Simulation summary

RhTe2 [Pa-3], element: Te by r2SCAN+rVV10, harmonic, at constant volume → harmonic heat capacity at 298 K by r2SCAN 72.0 J/(mol K)
LaRe4Ge2 [I41/amd], element: Ge by r2SCAN, harmonic, at constant volume → harmonic heat capacity at 298 K by r2SCAN 165.2 J/(mol K)
cubic KSbF6, temperature: 300 by self-consistent phonons (a learned potential corrected by r2SCAN, on DFT's structure as the potential relaxed it when warm) → vibrational free energy at 300 K by SCPH in a potential corrected to r2SCAN 2.2 meV per atom, vibrational entropy at 300 K by SCPH in a potential corrected to r2SCAN 231.2 J/(mol K), anharmonicity σ, without zero-point motion, at 300 K by SCPH in a potential corrected to r2SCAN 0.32
YNiIr3Pt [P-6m2], element: Y by a learned potential, harmonic, at constant volume, on a structure that the potential relaxed and DFT didn't → harmonic heat capacity at 298 K by a learned potential 143.4 J/(mol K)
ordered Zn0.25Cd0.75Te [P-43m] by PBEsol → mean linear thermal expansion coefficient at 300 K 6.022 10⁻⁶/K, mean Grüneisen parameter at 300 K 0.637, heat capacity at constant pressure at 300 K 48.72 J/(mol K), entropy at 298.15 K 91.72 J/(mol K)
La4Pt3 [I-43d] by PET-MAD, harmonic, on a structure that the potential relaxed and DFT didn't → ratio of the lowest phonon gap's upper edge to its lower (1 if there is no gap) by a learned potential 1, zero-point energy by a learned potential 12.9 meV per atom, vibrational entropy at 298 K by a learned potential 392.0 J/(mol K)
PrBr3 [P63/m] by PBEsol, quasi-harmonic to first order, at constant pressure → heat capacity at constant pressure at 300 K by PBEsol 99.6 J/(mol K) [measured: heat capacity = 101.7 J/(mol K) (298.15 K)]
CsPH2 [P21/m] by a learned potential, harmonic, on a structure that the potential relaxed and DFT didn't → ratio of the lowest phonon gap's upper edge to its lower (1 if there is no gap) by a learned potential 1.14, zero-point energy by a learned potential 109.1 meV per atom, vibrational entropy at 298 K by a learned potential 129.2 J/(mol K)
ordered Mg2Sn0.25Si0.75 [Pm-3m] by PBEsol → mean linear thermal expansion coefficient at 300 K 14.55 10⁻⁶/K, mean Grüneisen parameter at 300 K 1.362, heat capacity at constant pressure at 300 K 69.63 J/(mol K), entropy at 298.15 K 83.34 J/(mol K)
Li2TiO3 [C2/c] by r2SCAN+U, harmonic → ratio of the lowest phonon gap's upper edge to its lower (1 if there is no gap) by r2SCAN+U 1.02, zero-point energy by r2SCAN+U 73.4 meV per atom, vibrational entropy at 298 K by r2SCAN+U 90.6 J/(mol K) [measured: Li2TiO3 (A): standard entropy = 91.76 J/(mol K) (298 K)]
α-Mg3Bi2 [P-3m1] by PET-OMAD-S (machine-learned potential) → entropy at 298.15 K 209.85 J/(mol K) [measured: standard entropy = 191.9 J/(mol K) (298 K)]
MnO [P42/mnm] by PET-OMat, harmonic (on a structure that the potential relaxed and DFT didn't) → ratio of the lowest phonon gap's upper edge to its lower (1 if there is no gap) by a learned potential 1.02, zero-point energy by a learned potential 52.8 meV per atom, vibrational entropy at 298 K by a learned potential 47.2 J/(mol K), harmonic heat capacity at 298 K by a learned potential 41.8 J/(mol K) [measured: MnO (Fm-3m): standard entropy = 59.71 J/(mol K) (298.15 K), heat capacity = 45.4 J/(mol K) (298.15 K, evaluated compilation)]
Cs2HgZnF6 [Fm-3m] by PBEsol, harmonic → ratio of the lowest phonon gap's upper edge to its lower (1 if there is no gap) by PBEsol 1.06, zero-point energy by PBEsol 30.6 meV per atom, vibrational entropy at 298 K by PBEsol 359 J/(mol K)
Tb2MgPd [Fm-3m] by a learned potential, quasi-harmonic to first order, at constant pressure, on a structure that the potential relaxed and DFT didn't → heat capacity at constant pressure at 300 K by a learned potential 102.0 J/(mol K)
Lu3ThSn2C2 [P3m1] by PBEsol, quasi-harmonic to first order, at constant pressure, with the electrons' part, if any → heat capacity at constant pressure at 300 K by PBEsol 185.6 J/(mol K)
Nd3N2Se [P-3m1] by a learned potential, quasi-harmonic to first order, at constant pressure, on a structure that the potential relaxed and DFT didn't → heat capacity at constant pressure at 300 K by a learned potential 138.6 J/(mol K)
SrHgPb [P63mc] by r2SCAN, quasi-harmonic to first order, at constant pressure → heat capacity at constant pressure at 300 K by r2SCAN 77.7 J/(mol K)
rock-salt SrSe [Fm-3m] by LDA → mean linear thermal expansion coefficient at 300 K 13.27 10⁻⁶/K, mean Grüneisen parameter at 300 K 1.429, heat capacity at constant pressure at 300 K 49.20 J/(mol K), entropy at 298.15 K 79.46 J/(mol K)
half-Heusler LiMgSb, element: Sb by PBEsol, harmonic, at constant volume → harmonic heat capacity at 298 K by PBEsol 68.7 J/(mol K)
Pt6ZnSn [Fm-3m] by PET-OMAD-S (machine-learned potential) → mean linear thermal expansion coefficient at 300 K 12.45 10⁻⁶/K, mean Grüneisen parameter at 300 K 3.160, heat capacity at constant pressure at 300 K 200.40 J/(mol K), entropy at 298.15 K 325.12 J/(mol K)
YGa2 [P6/mmm] by PBEsol → mean linear thermal expansion coefficient at 300 K 12.92 10⁻⁶/K, thermal expansion coefficient across the c axis at 300 K 11.54 10⁻⁶/K, thermal expansion coefficient along the c axis at 300 K 15.68 10⁻⁶/K, mean Grüneisen parameter at 300 K 1.508, heat capacity at constant pressure at 300 K 73.35 J/(mol K), entropy at 298.15 K 112.02 J/(mol K)
Heusler YAu2In [Fm-3m] by PBEsol → lowest optical phonon at the zone centre (negative if imaginary) 69.39 cm⁻¹, mean linear thermal expansion coefficient at 300 K 15.29 10⁻⁶/K, mean Grüneisen parameter at 300 K 2.426, heat capacity at constant pressure at 300 K 102.16 J/(mol K), entropy at 298.15 K 196.92 J/(mol K)
rock-salt LiCl [Fm-3m] by PBEsol → mean linear thermal expansion coefficient at 300 K 41.73 10⁻⁶/K, mean Grüneisen parameter at 300 K 1.876, heat capacity at constant pressure at 300 K 49.14 J/(mol K), entropy at 298.15 K 57.76 J/(mol K) [measured: linear thermal expansion coefficient = 43.8 10⁻⁶/K (293 K), Grüneisen parameter = 1.82, heat capacity = 47.99 J/(mol K) (298 K), standard entropy = 59.33 J/(mol K) (298.15 K)]
MoB [I41/amd] by PET-OMAD-S (machine-learned potential) → lowest optical phonon at the zone centre (negative if imaginary) 152.3 cm⁻¹, mean linear thermal expansion coefficient at 300 K 6.694 10⁻⁶/K, mean Grüneisen parameter at 300 K 1.870, heat capacity at constant pressure at 300 K 37.60 J/(mol K), entropy at 298.15 K 35.42 J/(mol K) [measured: heat capacity = 39.4 J/(mol K) (polycrystal, 298.16 K, drop calorimetry), standard entropy = 25.3 J/(mol K) (tetragonal, 298 K)]